Calculated properties

When H4Ni3 (Pm-3m, cubic) is calculated with PBEsol, quasi-harmonic to first order, at constant pressure, with the electrons' part, if any, the isobaric heat capacity C_p at 300 K (PBEsol) is 102.2 J/(mol K).
When Hf2PdH2 (I4/mmm) (element: H) is calculated with PET-MAD, harmonic (on a structure that the potential relaxed and DFT didn't), the first phononic band gap edge ratio from a machine-learned interatomic potential (upper/lower, 1 when there is no gap) is 6, the E_ZP (ML potential) is 88.7 meV/atom, the vibrational entropy at 298 K by a learned potential is 133.5 J/(mol K), the harmonic heat capacity at 298 K by a learned potential is 82.0 J/(mol K) and the H phonon band center (MLIP) is 1032 cm⁻¹.
We ran PET-OMAD-S (machine-learned potential) on L10 AuPd and found that its α_V/3 (300 K) is 12.41 10⁻⁶/K, its Grüneisen coefficient at a temperature of 300 K is 2.565, its heat capacity at 300 K under constant pressure is 49.68 J/(mol K) and its standard entropy at 298.15 K is 79.92 J/(mol K).
When KH (Fm-3m) is calculated with PBEsol (remark: doubtful), the α_V/3 (300 K) is 36.32 10⁻⁶/K, the Grüneisen coefficient at a temperature of 300 K is 1.136, the heat capacity at 300 K under constant pressure is 39.18 J/(mol K) and the standard entropy at 298.15 K is 50.34 J/(mol K). Experiment gives it a linear thermal expansion coefficient of 31.9 10⁻⁶/K (295 to 543 K, in situ synchrotron powder XRD) and a heat capacity of 38 J/(mol K) (298 K).